rhombohedral Ba2PbZrO6 (R32)
functional: DFT (r2SCAN)
remark: without LO-TO splitting
top optical phonon: 759 cm⁻¹

trigonal InB2N3 (P3m1)
functional: GW (G0W0@PBE)
computed smallest direct gap: 1.275 eV

trigonal PtCuAl3 (P3m1)
functional: DFT (PBEsol)
density: 7.354 g/cm³
mean distance to the nearest neighbour: 2.477 Å
lattice constant a: 4.196 Å
lattice constant c: 5.028 Å
mean distance from the Pt site to its 11 nearest neighbours: 2.645 Å

InGaN2 (P3m1)
functional: DFT (PBEsol)
shear modulus (Hill average): 71.31 GPa
Young's modulus (Hill average): 185.6 GPa
elastic constant C11: 251.2 GPa
elastic constant C12: 108.3 GPa
elastic constant C13: 93.97 GPa

tetragonal Cs2PdI6 (I4/mmm)
functional: DFT (r2SCAN)
electronic permittivity by r2SCAN: 8.34

monoclinic CaSn(AsO4)2 (C2/m)
functional: DFT (r2SCAN)
computed Kane energy of the transition across the least direct gap: 0.44 eV

cubic LiPbH3 (Pm-3m)
functional: DFT (r2SCAN)
net moment: 0.00 μB per atom

orthorhombic BaMgTe2O7 (Ama2), +3% uniaxial strain along [100]
functional: DFT (PBEsol)
mean electron mass: 1.13 electron masses

LaSBr (P21/c), (111) surface
functional: r²SCAN+D4
surface energy: 0.48 J/m²

KTlCl4 (I41/a)
functional: r²SCAN+rVV10
density: 3.62 g/cm³
energy above competing phases: -4 meV/atom
cohesive energy: 2.84 eV/atom

defect chalcopyrite CdIn2Se4 (I-4)
functional: DFT (PBEsol)
mean electron mass: 0.10 electron masses
experiment: CdIn2Se4 (phase not stated): electron mass = 0.15 m_e

hexagonal Li2AlO2F (P63/mmc)
functional: hybrid DFT (HSE06)
computed band gap: 8.77 eV

monoclinic Pt2I3Cl (P21)
functional: DFT (r2SCAN)
net moment: 0.00 μB per atom

monoclinic beryllium sulphate (Cc)
functional: hybrid DFT (HSE06)
computed least direct gap: 8.87 eV
density: 2.37 g/cm³
energy above competing phases: -203 meV/atom
experiment: BeSO4 (α, tetragonal, I-4): density = 2.44 g/cm³

monoclinic potassium triborate (C2)
functional: hybrid DFT (HSE06)
computed least direct gap: 7.28 eV

Tl2HgSnS4 (I-42m)
functional: r²SCAN+rVV10
density: 6.98 g/cm³
cohesive energy: 3.09 eV/atom
experiment: density = 6.876 g/cm³ (tetragonal, calculated from X-ray cell)

Ca2LaPd (Pnma)
functional: DFT (r2SCAN)
density: 4.19 g/cm³
energy above competing phases: 37 meV/atom
cohesive energy: 3.45 eV/atom
states at Fermi level: 0.99 per eV per atom

Mn3GaC (Pm-3m)
functional: DFT (r2SCAN)
largest atomic moment: 3.07 μB
magnetisation: 0.00 T
size of the spin polarisation at Fermi level: 0.0 %
lead of parallel spins over the best other order: -16 meV per magnetic atom
experiment: ordered moment = 1.8 μB (for Mn, neutron diffraction), saturation moment per atom = 0.6622 μB (powder, in a saturating field, 4.2 K, high-field magnetisation)

Cs2HgCl4 (C2221)
functional: r²SCAN+rVV10
density: 4.09 g/cm³
cohesive energy: 2.79 eV/atom

tetragonal cadmium diarsenide (I4122), -1.6% biaxial strain in the (001) plane
functional: DFT (PBEsol)
lowest optical phonon at the zone centre (negative if imaginary): 48.81 cm⁻¹

orthorhombic C3O3N3Br3 (Fmm2)
functional: r²SCAN+D4
energy of formation: -0.23 eV per atom

L21 Rh2MnAl
functional: DFT (PBE)
density: 8.67 g/cm³
energy above competing phases: -2 meV/atom
cohesive energy: 5.36 eV/atom
states at Fermi level: 0.54 per eV per atom

cubic NiCu2Al (F-43m)
functional: DFT (r2SCAN)
bulk modulus: 168 GPa

monoclinic CdMnCl4 (P2/m)
functional: PBE+U
largest spin moment on one atom: 4.643 μB